DFT results

Task: estimate the rVV10 result for HfGe₃S₂Se₆ (Pm).
Answer: volume 24 Å3/atom

Q: What does PET-OMat-S (machine-learned potential) give for PdAu6Al (I4/mmm)?
A: The volume is 17 Å3/atom.

Q: What does HSE06 give for YCrSi (P4/nmm) (remark: not the ground state; doubtful)?
A: The volume is 18 Å3/atom.

Task: estimate the r²SCAN result for B20 CoSi (P2₁3) (+1.2% axial strain in the [110] direction).
Answer: volume 11 Å3/atom

Q: What does r²SCAN+rVV10 give for MgMo₂Se₇ (P2₁)?
A: The volume is 23 Å3/atom.

Q: What does r²SCAN+rVV10 give for RaPuS₃ (Pnma)?
A: The volume is 28 Å3/atom.

Q: What does r²SCAN give for CoSn2 (I4/mcm) (-0.8% biaxial strain in the (100) plane)?
A: The volume is 18 Å3/atom.
As measured, unstrained CoSn2 (I4/mcm) has a volume of 18.42 Å³/atom (diffraction).

Q: What does PET-OMat-S (machine-learned potential) give for Nb₅Sb (Cmmm)?
A: The volume is 19 Å3/atom.

Q: What does r²SCAN give for PdZn₂In (Cmcm)?
A: The volume is 17 Å3/atom.

Task: estimate the r²SCAN result for MnRh₃ (Cmmm).
Answer: volume 14 Å3/atom

Q: What does r²SCAN give for FeAl (R-3m)?
A: The volume is 13 Å3/atom.
In experiments on FeAl (Pm-3m), the volume is 12.32 Å³/atom (diffraction).

Q: What does GGA-PBEsol give for Li₆S₂Se (I4/mmm)?
A: The volume is 16 Å3/atom.

Task: estimate the HSE06 result for Al₅GaP₅As (Pmm2).
Answer: volume 21 Å3/atom

Task: estimate the SOGGA result for M'-YTaO₄.
Answer: volume 12 Å3/atom
Experimentally, it has a volume of 12.21 Å³/atom (diffraction).

Task: estimate the PET-OMAD-S+D3(BJ) (machine-learned potential) result for ZnN₆ (P2₁/c) (+0.75% axial strain in the [010] direction).
Answer: volume 13 Å3/atom

Task: estimate the r²SCAN+rVV10 result for Sc2Si4O11 (P-1) (at 3 GPa).
Answer: volume 14 Å3/atom

Q: What does r²SCAN+rVV10 give for La₃Pd₄Al₇ (C2/m)?
A: The volume is 20 Å3/atom.

Q: What does GGA-PBEsol give for SrTiPt₂In (I-4m2)?
A: The volume is 21 Å3/atom.

Q: What does HSE06 give for K₂TaNbO₆ (R3m)?
A: The volume is 13 Å3/atom.

Task: estimate the r²SCAN+rVV10 result for Ba₂Ag₄GeSb₃ (P-4m2).
Answer: volume 26 Å3/atom

Q: What does GGA-PBEsol give for CaGeTe₂ (P4/mmm)?
A: The volume is 29 Å3/atom.

Task: estimate the r²SCAN result for La₃Pd₆Cu₂ (Im-3m).
Answer: volume 20 Å3/atom

Q: What does RPBE give for fergusonite LaNbO4 (C2/c)?
A: The volume is 15 Å3/atom.
Experiment gives it a volume of 13.85 Å³/atom (diffraction).

Task: estimate the PET-OMat-S (machine-learned potential) result for RhPt₂ (I4/mmm).
Answer: volume 15 Å3/atom

Q: What does r²SCAN give for TiMo₅RuAg (Pmm2)?
A: The volume is 16 Å3/atom.

Task: estimate the r²SCAN+rVV10 result for GeSiS₃ (P2₁).
Answer: volume 24 Å3/atom

Task: estimate the r²SCAN+rVV10 result for CrPHS (R3m).
Answer: volume 14 Å3/atom

Task: estimate the GGA-PBEsol result for CsAlTe₂ (Ama2).
Answer: volume 44 Å3/atom